Experimental results

composition & method & cell volume \\
\hline
VC (rock salt, Fm-3m, Z = 4) & experiment & 70.73 Å³, or 8.84 Å³ per atom \\
Pd16S7 (I-43m, Z = 2, diffraction) & experiment & 712.1 Å³, or 15.48 Å³ per atom \\
Sc6FeSb2 (P-62m, Z = 1, diffraction) & experiment & 196.3 Å³, or 21.81 Å³ per atom \\
Zr5Ge3 (D8_8, P63/mcm, Z = 2) & experiment & 309.1 Å³, or 19.32 Å³ per atom \\
Mo (bcc, Im-3m, 2 atoms per cell, standard value) & experiment & 31.17 Å³, or 15.59 Å³ per atom \\
C5H3ClNS (P-1, 44 atoms per cell, 153 K, diffraction) & experiment & 559.8 Å³, or 12.72 Å³ per atom \\
Cs2UPt3S6 (Fmmm, Z = 8, 101 K, diffraction) & experiment & 2482 Å³, or 25.85 Å³ per atom \\
CoGa (B2, Pm-3m, Z = 1) & experiment & 23.76 Å³, or 11.88 Å³ per atom \\